{"formula": "MgZn2Se3", "sg": "I-4m2", "xc": "PBEsol", "volume [Å³ per atom]": 23.6}
{"formula": "ZnTe", "sg": "F-43m", "xc": "PBEsol", "volume [Å³ per atom]": 28.0, "measured": "volume = 28.08 Å³/atom (diffraction)"}
{"formula": "In2NP", "sg": "R3m", "xc": "r2SCAN", "volume [Å³ per atom]": 20.4}
{"formula": "Ba5N2F4", "sg": "P3m1", "xc": "HSE06", "volume [Å³ per atom]": 22.8}
{"formula": "Cu2RhPt", "sg": "P4mm", "xc": "r2SCAN", "volume [Å³ per atom]": 13.1}
{"formula": "yttrium palladium borocarbide", "sg": "I4/mmm", "xc": "r2SCAN", "volume [Å³ per atom]": 12.7}
{"formula": "PtPdMg2", "sg": "C2/m", "xc": "PET-MAD-S 1.6 (machine-learned potential)", "volume [Å³ per atom]": 16.1}
{"formula": "YThScGa6", "sg": "P-6m2", "xc": "r2SCAN", "volume [Å³ per atom]": 20.7}
{"formula": "SiC7", "sg": "P-43m", "xc": "Tersoff (force field)", "volume [Å³ per atom]": 6.7}
{"formula": "Al7P4As3", "sg": "R3m", "case": "R3m configuration, 14% heteroatomic pairs", "xc": "PBE", "volume [Å³ per atom]": 22.0}
{"formula": "CaRu2P2", "sg": "I4/mmm", "xc": "PBEsol", "volume [Å³ per atom]": 15.7}
{"formula": "Ca2BiH", "sg": "P4/nmm", "xc": "r²SCAN+rVV10", "volume [Å³ per atom]": 23.4}
{"formula": "cubic tantalum monocarbide", "case": "at 8 GPa", "xc": "r2SCAN", "volume [Å³ per atom]": 10.9, "measured": "TaC (Fm-3m) at ambient pressure: volume = 11.04 Å³/atom (diffraction)"}
{"formula": "rock-salt ZrN", "sg": "Fm-3m", "xc": "LDA", "volume [Å³ per atom]": 11.6, "measured": "volume = 11.99 Å³/atom (diffraction)"}
{"formula": "Sr2WTeO8", "sg": "I-4", "xc": "LAK", "volume [Å³ per atom]": 15.1}
{"formula": "stannite Ag2CdGeSe4", "xc": "r²SCAN+rVV10", "volume [Å³ per atom]": 26.0}